DFT results

CaSrLi3PN4 [#4] | an estimate of Ce³⁺'s light (r2SCAN+U ΔSCF and a learned potential's force constants, scaled to measurement) | estimated Ce³⁺ 5d→4f emission energy 1.28 eV
Sr2BN2F [Pnma] | an estimate of Ce³⁺'s light (r2SCAN+U ΔSCF and a learned potential's force constants, scaled to measurement) | estimated Ce³⁺ 5d→4f emission energy 2.30 eV
BaTe2F10 [#15] | an estimate of Ce³⁺'s light (PBEsol ΔSCF and a learned potential's force constants, scaled to measurement) | estimated Ce³⁺ 5d→4f emission energy 4.25 eV